First-principles data

## Al6AsP5 (P31m, No. 157)
DD-r2SCANH with spin-orbit coupling results
excess of the least direct gap over the band gap by DD-r2SCANH: 0.24 eV

## Mg6TiO8 (Fm-3m, No. 225), holes
r2SCAN + spin-orbit coupling results
highest power factor over relaxation time (300 K): 34 ×10¹⁰ W/(m K² s)
highest power factor over relaxation time (600 K): 51 ×10¹⁰ W/(m K² s)
highest power factor over relaxation time (900 K): 56 ×10¹⁰ W/(m K² s)

## Ba2InIrO6 (C2/m, No. 12)
DFT (r2SCAN) results
nearest neighbours (Ir–O): 1.96 Å
nearest neighbours (In–O): 2.10 Å
nearest neighbours (Ba–O): 2.66 Å

## K5Hf2F13 (C2/m, No. 12), at 300 K
DFT (r2SCAN) results
lattice thermal conductivity (a): 0.83 W/(m K)
lattice thermal conductivity (b): 0.96 W/(m K)
lattice thermal conductivity (c): 1.1 W/(m K)

## V2O3(SeO3)2 (P21/c)
DFT (r2SCAN) results
electron mass (along a): 3.9 m_e
electron mass (along b): 13 m_e

## ScCu3Ge2 (C2/m, No. 12)
DFT (r2SCAN) results
field gradient Vzz (Sc): 1.13 ×10²¹ V/m²
field gradient's asymmetry (Sc): 0.13
quadrupole coupling size (Sc): 6.03 MHz
highest NQR line (Sc): 1.29 MHz

## BaBeBr4 (Pnna)
r2SCAN+rVV10 results
hole mass (along a): 1.3 m_e
hole mass (along b): 2.9 m_e
hole mass (along c): 6.9 m_e

## hexagonal GST-147
vdW-DF-cx, with faces that a learned potential relaxed and DFT didn't results
formation energy of a 5 nm particle, from slabs that a learned potential relaxed and DFT didn't: -0.027 eV per atom

## KPuSnF6 (P3, No. 143)
r2SCAN+U results
volume: 15 Å³/atom

## BaCuInS3 (Cmcm, No. 63)
DFT (r2SCAN) results
bulk modulus: 58 GPa

## In5GaAl3As9 (P1, No. 1), far pair
r2SCAN0 results
remark: doubtful: it includes the strain energy of another functional's geometry
interaction energy of the pair (negative for attraction): -0.024 eV

## Hf3ZrC2N2 (R3m, No. 160), neutral hafnium vacancy (site 3 of 3), 32-atom cell
BLYP results
density of states within about 0.4 eV of the Fermi level: 0.176 states/eV per atom

## La2InSi2 (Pbam, No. 55)
DFT (r2SCAN) results
states at the Fermi level per eV per atom of its element (La 5d): 0.45
states at the Fermi level per eV per atom of its element (La 4f): 0.069
states at the Fermi level per eV per atom of its element (In 5s): 0.11
states at the Fermi level per eV per atom of its element (In 5p): 0.23
states at the Fermi level per eV per atom of its element (Si 3p): 0.14

## Ta6CrMn5 (Cmmm)
DFT (r2SCAN) results
bulk modulus: 247 GPa

## I4/mcm CuAl2(110) on F-43m ZnSe(100)
r2SCAN+rVV10 results
remark: this method failed a lab check: work of separation
work of separation: 0.969 J/m²

## alpha-strontium aluminate
hybrid DFT (HSE06) results
computed band gap: 5.9 eV
experiment: optical gap = 6.5 eV (onset of fundamental absorption in VUV spectra)

## film of monoclinic tantalum diantimonide (10-1) on cubic rubidium sulfide (111)
r2SCAN+rVV10 results
shortest distance across: 2.54 Å
interface dipole: 2.63 eV

## Pb2CdO2Cl2 (C2/m, No. 12), negative charge carriers (e⁻)
HSE06 + spin-orbit coupling results
Seebeck coefficient at 900 K (doping 1e+18 per cm³): -617 μV/K
Seebeck coefficient at 900 K (doping 1e+19 per cm³): -419 μV/K
Seebeck coefficient at 900 K (doping 1e+20 per cm³): -226 μV/K
Seebeck coefficient at 900 K (doping 1e+21 per cm³): -69 μV/K

## Cs4Pr6OsI13 (C2/m, No. 12)
r2SCAN+rVV10 results
bulk over shear modulus: 2.19
longitudinal sound speed: 2.39 km/s
transverse sound speed: 1.27 km/s
mean sound speed: 1.42 km/s
Debye temperature: 120 K
minimum lattice thermal conductivity: 0.22 W/(m K)

## PdTeI2 (P-1, No. 2)
r2SCAN and r2SCAN+rVV10 results
static dielectric constant: 38

## KBaBi (P6_3/mmc, No. 194)
GW (G₀W₀@r2SCAN) results
computed band gap: 0.5 eV

## Nd2(SO4)3 (neodymium sulfate) (C2/c, No. 15)
DFT (r2SCAN) results
formation energy: -2.3 eV/atom
experiment: formation enthalpy = -948.1 kcal/mol, or -2.418 eV/atom (298 K)

## CsLiTcI6 (P312, No. 149)
r2SCAN+rVV10 results
formation energy: -0.8 eV/atom

## CaLa2MgN (P4/mmm, No. 123)
r2SCAN+rVV10 results
field gradient Vzz (Ca): -5.53 ×10²¹ V/m²
field gradient's asymmetry (Ca): 0.00
quadrupole coupling size (Ca): 5.45 MHz
highest NQR line (Ca): 1.17 MHz
field gradient Vzz (La): -29.8 ×10²¹ V/m²
field gradient's asymmetry (La): 0.29

## CaIn6Ga (P4/mmm, No. 123)
DFT (r2SCAN) results
field gradient Vzz (Ca): -0.01 ×10²¹ V/m²
field gradient Vzz (Ga): -3.80 ×10²¹ V/m²
field gradient's asymmetry (Ga): 0.00
quadrupole coupling size (Ga): 15.7 MHz
highest NQR line (Ga): 7.85 MHz

## Eu6ReO12 (R-3, No. 148)
DFT (r2SCAN) results
field gradient Vzz (Re): 10.7 ×10²¹ V/m²
field gradient's asymmetry (Re): 0.00
quadrupole coupling size (Re): 504 MHz
highest NQR line (Re): 151 MHz

## Zn3MnSe4 (P-43m), at 600 K
DFT (r2SCAN) results
lattice thermal conductivity: 2.3 W/(m K)
isotopically pure lattice thermal conductivity: 2.3 W/(m K)
lattice thermal conductivity in 100 nm grains: 1.4 W/(m K)
lattice thermal diffusivity: 1.3 mm²/s
isochoric heat capacity: 1.74 MJ/(m³ K)
heat capacity weighted anharmonic linewidth percent of frequency: 5.2

## Sr2Cu6P5 (I4/mmm, No. 139)
DFT (r2SCAN) results
mean interband ε2 from 800 to 2500 nm: 9.0

## MnO (Cm)
N12 results
largest spin moment on one atom: 4.083 μB
experiment: MnO (Fm-3m): ordered moment = 4.58 μB (for Mn)

## Pt4CuZnAl2 (R-3m, No. 166)
DFT (r2SCAN) results
unscreened plasma energy of free electrons: 7.31 eV
least unscreened plasma energy over polarisations: 6.89 eV
lowest plasmon: 19.79 eV
plasmonic quality −ε1/ε2 at 633 nm: 0.56
sunlight absorbed by an opaque piece: 31 %
daylight through a 10 nm film: 39 %

## antiperovskite Mg3BiN, bismuth vacancy
r2SCAN with HSE06 band edges results
zero phonon line (electron capture at charge +2): 0.83 eV
relaxation energy (electron capture at charge +2): 0.25 eV
mean phonon energy (electron capture at charge +2): 42 meV
lower bound on the Huang Rhys factor (electron capture at charge +2): 5.9
classical barrier to nonradiative capture (electron capture at charge +2): 0.34 eV
emission peak if radiative (electron capture at charge +2): 0.58 eV

## TeSe (Fddd)
hybrid DFT (HSE06) results
computed least direct gap: 1.29 eV
computed band gap with spin-orbit coupling: 1.12 eV
computed least direct gap with spin-orbit coupling: 1.26 eV
experiment: Se0.5Te0.5 (alloy, P3121): optical gap = 0.75 eV (approximate, nominal composition, optical absorption)